Heat capacity at 300 K, by material and method

zircon-type ScPO4 (I41/amd). Calculations give 98.52 J/(K mol ScPO4) with DFT (PBEsol), 99 J/(K mol ScPO4) with PBEsol, quasi-harmonic to first order, at constant pressure and 97.2 J/(K mol ScPO4) with r²SCAN, quasi-harmonic to first order, at constant pressure, with the electrons' part, if any. In the lab it is 93.05 J/(mol K) (heat capacity, 298 K).

naumannite (Ag2Se). Calculations give 75.3 J/(K mol Ag2Se) with DFT (PBEsol), 75.21 J/(K mol Ag2Se) with DFT (r2SCAN) and 76.86 J/(K mol Ag2Se) with PET-OMAD-S (machine-learned potential). Experiment gives 79.2 J/(mol K) (heat capacity, polycrystal, 300 K), 81.76 J/(mol K) (heat capacity, 298 K), 81.8 J/(mol K) (heat capacity, 298 K) and 83.68 J/(mol K) (heat capacity, 298 K).

fluorite-type SrCl2. Calculations give 74.7 J/(K mol SrCl2) with DFT (PBEsol), 74.52 J/(K mol SrCl2) with DFT (r2SCAN) and 73.8 J/(K mol SrCl2) with DFT-LDA. Measurements give 75.6 J/(mol K) (heat capacity, 298.15 K, evaluated compilation) and 79.53 J/(mol K) (heat capacity, 286 to 371 K).

CaCu5-type LaNi5 (P6/mmm). Calculations give 146.4 J/(K mol LaNi5) with r²SCAN, quasi-harmonic to first order, at constant pressure, with the electrons' part, if any. In the lab it is 155 J/(mol K) (heat capacity, 298.15 K, calorimetry).

RuTe2 (Pa-3). Calculations give 71.64 J/(K mol RuTe2) with DFT (r2SCAN), 71.31 J/(K mol RuTe2) with DFT-LDA and 71.25 J/(K mol RuTe2) with DFT (PBEsol). Measurements give 72.42 J/(mol K) (heat capacity, powder, 298.15 K, adiabatic calorimetry).

Nd2Zr2O7 (Fd-3m). Calculations give 227.7 J/(K mol Nd2Zr2O7) with PBEsol, quasi-harmonic to first order, at constant pressure, with the electrons' part, if any and 226.6 J/(K mol Nd2Zr2O7) with r²SCAN, quasi-harmonic to first order, at constant pressure, with the electrons' part, if any. Measurements give 223.39 J/(mol K) (heat capacity, 298 K).

w-AlN. Calculations give 30.6 J/(K mol AlN) with DFT (PBEsol), 29.74 J/(K mol AlN) with DFT (r2SCAN) and 30.04 J/(K mol AlN) with DFT-LDA. Experiment gives 30 J/(mol K) (heat capacity, wurtzite, 300 K).

hexagonal close-packed Lu. Calculations give 24.8 J/(K mol Lu) with PET-OMAD-S (machine-learned potential) and 25.85 J/(K mol Lu) with DFT (PBEsol). Experiment gives 26.86 J/(mol K) (heat capacity, 298.15 K), 26.2 J/(mol K) (heat capacity, 298 K), 26.9 J/(mol K) (heat capacity, 298.15 K, evaluated compilation) and 27.1 J/(mol K) (heat capacity, hcp, 293 K).

Ni2P (P-62m). Calculations give 71.1 J/(K mol Ni2P) with DFT (r2SCAN) and 70.2 J/(K mol Ni2P) with PBEsol, quasi-harmonic to first order, at constant pressure, with the electrons' part, if any. In the lab it is 64.81 J/(mol K) (heat capacity, 298 K).

TiS (P63/mmc). Calculations give 44.04 J/(K mol TiS) with PET-OMAD-S (machine-learned potential) and 44.4 J/(K mol TiS) with DFT (PBEsol). In the lab it is 48.1 J/(mol K) (heat capacity, 298.15 K) and 11.495 cal/(mol K) (heat capacity, 298 K).

Pt (Fm-3m). Calculations give 26.04 J/(K mol Pt) with DFT (PBE), 25.78 J/(K mol Pt) with DFT (PBEsol) and 25.92 J/(K mol Pt) with DFT (r2SCAN). Experiment gives 26.1 J/(mol K) (heat capacity, fcc, 293 K), 26.4 J/(mol K) (heat capacity, 273 to 373 K, mean over range) and 25.4 J/(mol K) (heat capacity, face centered cubic, 298 K).

moncheite (PtTe2). Calculations give 74.04 J/(K mol PtTe2) with DFT (PBEsol) and 74.1 J/(K mol PtTe2) with r²SCAN+rVV10. Experiment gives 75.4 J/(mol K) (heat capacity, moncheite, 298 K), 75.51 J/(mol K) (heat capacity, 301 K) and 75.12 J/(mol K) (heat capacity, 298.15 K, adiabatic calorimetry).